Calculations on Al2Sc2InYN6 (Cm, no. 8) with r2SCAN+SOC yield a calculated band gap of 1.5 eV.
Calculations on Hf2CN (Pmma) (on the lattice of Nb2CN) with HSE yield a calculated band gap of 0.0 eV.
With HSE, we obtain for a (0001) slab of PdRh (t_film ≈ 9 Å, surface ∥ parent {0001}_hex, Au replacing the outermost Pd) a calculated band gap of 0.0 eV.
Calculations on TaSbO4 (Pnna, no. 52) with HSE yield a calculated band gap of 4.2 eV. Experiment gives TaSbO4 (phase not stated) a band gap of 3.7 eV (powder).
With HSE, we obtain for Sr2SiH8 (C2/m) a calculated band gap of 3.8 eV.
With HSE, we obtain for K4CeY3Te8 (R-3m) a calculated band gap of 2.0 eV.
With r2SCAN+rVV10, we obtain for UGa2BaCl8 (Pmmm, no. 47) a calculated band gap of 0.7 eV.
With r2SCAN+rVV10, we obtain for NbNi2TeSe2 (P21/m) a calculated band gap of 0.0 eV.
Calculations on a random alloy of Ba2Y0.75Tm0.25RuO6 (Fm-3m) with HSE (remark: 4f levels left out) yield a calculated band gap of 2.2 eV.
Calculations on CrCu2Ba2F12 (P-1, no. 2) with HSE yield a calculated band gap of 0.5 eV.
With HSE, we obtain for Al2Si2SbP (Pm, no. 6) (1/1 superlattice) a calculated band gap of 1.0 eV.
With r²SCAN, we obtain for SnTiO3 (I4/m, no. 87) a calculated band gap of 1.6 eV. Experimentally, SnTiO3 (R-3) has a band gap of 1.82 eV (powder, diffuse reflectance).
With HSE, we obtain for CaAg2IrF8 (P2/m) a calculated band gap of 0.6 eV.
Calculations on TaBa2TlO6 (Fm-3m, no. 225) with G0W0 with spin-orbit coupling yield a calculated band gap of 4.4 eV.
With r2SCANh, we obtain for TaCu16Y7O32 (C2, no. 5) a calculated band gap of 1.2 eV.
Calculations on Co21Ge2B6 (Fm-3m, no. 225) with r²SCAN yield a calculated band gap of 0.0 eV.
Calculations on CuAl2PSe2 (I-4m2) with HSE yield a calculated band gap of 2.1 eV.
Calculations on La2B3Cl (P-6m2, no. 187) with r²SCAN yield a calculated band gap of 0.0 eV.
With HSE06+D3, we obtain for Hf2Te3OCl4 (Cm) a calculated band gap of 2.0 eV.
Calculations on NbNaTe2 (P-6m2, no. 187) with MGGAC yield a calculated band gap of 0.6 eV.
With HSE, we obtain for Li4Ni3FeP4O16 (Pm, no. 6) a calculated band gap of 3.2 eV.
With HSE, we obtain for CoZnPbF6 (P-31c, no. 163) a calculated band gap of 4.8 eV.
Calculations on SrCuVSe3 (P21/m) with HSE yield a calculated band gap of 0.9 eV.
Calculations on FrFeS2O8 (P-3, no. 147) with HSE yield a calculated band gap of 3.7 eV.